formula; symmetry; case; lab value; method; remark; result
CoF3; P42/mnm; -; -; r²SCAN+U; -; E_hull (compound itself excluded from the hull) 30 meV/atom
In2GaAlP4; #156; P3m1 order with 30% unlike pairs; -; PBE; -; "mass density 3.966 g/cm3; ⟨dNN⟩ 2.441 Å; lattice parameter a 4.040 Å; cell parameter along the c axis 26.66 Å"
Rb3K2Fe3O6; #122; -; -; PBE+U; -; magnetic moment per atom 0.2 μB per atom
BaIn2As2; #194; -; -; r²SCAN+rVV10; -; formation energy -0.8 eV per atom
B2 MgAg; #221; -; volume = 18.00 Å³/atom (diffraction); LAK; -; average volume per atom 19 Å³ per atom
Ac2PdPt; #38; -; -; anisotropic Eliashberg theory in PBEsol; -; superconducting transition temperature from anisotropic Eliashberg theory 0.0 K
layered perovskite Li2SrTa2O7; #139; -; -; r²SCAN; -; "dimensionless Fröhlich parameter α (electrons) 2.34; electron Fröhlich polaron binding energy E_pol 186.6 meV; clamped-ion dielectric constant ε∞ for polaron modeling 4.24; zero-frequency permittivity ε(0) used in polaron modelling 52.5; mode-averaged longitudinal polar-optical phonon energy 78 meV"
WReB; #69; -; -; PBEsol with the coupling to phonons; -; γ 7.56 mJ/(mol K²)
Fr2CeI4Br2; #44; -; -; r²SCAN+rVV10; -; magnetic moment per atom 0.0 μB per atom
rhombohedral GaF3; -; -; -; PBEsol; -; lowest q = 0 optical phonon frequency ν_opt (minus sign if imaginary) 132.4 cm⁻¹
FePS; P21/c; -; -; r²SCAN, averaged at 300 K; -; average hole effective mass 1.949 m_e
CdHfCl6; P-31c; -; -; HSE06+D3; -; "computed smallest direct band-gap energy Eg,dir 5.07 eV; mass density 3.99 g/cm3; E_hull (compound itself excluded from the hull) -5 meV/atom"
SnMo6S8; P2/m; -; -; r²SCAN; the magnetic order is undecided; "largest site-resolved magnetic moment 0.22 Bohr magnetons; Js 0.00 T; absolute value of the spin polarization at EF 5 %; energy change from FM to the most stable non-FM ordering 0.0 meV per magnetic atom"
Li2Cu2ZnTe3; P63mc; -; -; r²SCAN; -; K0 53 GPa
KNaZnO2; C2/c; -; -; r²SCAN; -; "mass density 3.55 g/cm3; E_hull (compound itself excluded from the hull) -13 meV/atom; cohesive energy 3.34 eV per atom"
Rb2PtCd; #164; -; -; r²SCAN; -; magnetic moment per atom 0.0 μB per atom
K2LiCoH6; #225; -; -; PBEsol; -; mass density 2.28 g/cm3
Na3Sc7S12; C2/m; temperature: 300, bands: hse06, carriers: holes, doping: 19; -; r²SCAN's bands fitted to HSE06's (with spin-orbit coupling); -; electronic band gap used (HSE06 hybrid functional, spin-orbit effects included) 2.29 eV
HfNi2Si2; #139; -; -; r²SCAN; -; formation energy -0.8 eV per atom
Sr3Sc2O5I2; #65; -; -; r²SCAN+rVV10; -; electron band mass 0.85 m_e
ZrNbRu2 (111); #225; -; -; r²SCAN; -; work function φ 3.2 eV
Pd2ZnAl; #225; -; -; r²SCAN, from the optical spectrum; -; free-carrier plasma energy 8.36 eV
AcOI; #129; -; -; r²SCAN+rVV10; -; computed band-gap energy 4.2 eV
Cs2PdBr4; #123; -; -; HSE06; -; computed smallest direct band-gap energy Eg,dir 2.82 eV
Be4HfTi3Si4; #10; +1.5% shear strain between [010] and [001]; -; SevenNet-0 (machine-learned potential); -; "energy relative to the unstrained structure 0.992 meV/atom; shear stress τ 1.624 GPa"
SrPb3Te4; #221; -; -; PET-OMAD-S (machine-learned potential); -; K0 35 GPa
LiSrP; #62; -; -; r²SCAN+rVV10, with polar phonons by Feynman's polaron; -; phonon-renormalised electron mass (Fröhlich polaron) 0.613 m_e
KVWO6; #9; -; -; at 0 K, r²SCAN; -; "max. clamped EO coefficient rij 40.00 pm/V; clamped n³r along the optimal direction 365.7 pm/V; maximum clamped n³r/ε (ε along the applied field) 16.23 pm/V"
AlBNSb; #160; on the lattice of AlBNAs; -; SCAN; -; density of states N(E) averaged over approximately EF ± 0.2 eV 0.124 states/eV per atom
ZrCuSn; F-43m; wavelength: 633, thickness: 10; -; PBE; -; "minimum ħω_p over polarizations 4.19 eV; energy of the lowest plasmon mode 14.33 eV; optical reflectance for 633 nm light 41 %; plasmonic figure of merit −ε′/ε″ at 633 nm 0.00; color coordinate L* 74; color coordinate a* -4"
GaAlP2; P3m1; -; -; SCAN; -; lowest q = 0 optical phonon frequency ν_opt (minus sign if imaginary) 96.21 cm⁻¹
Li2ZnI4; #121; -; -; r²SCAN+rVV10; -; computed smallest direct band-gap energy Eg,dir 3.91 eV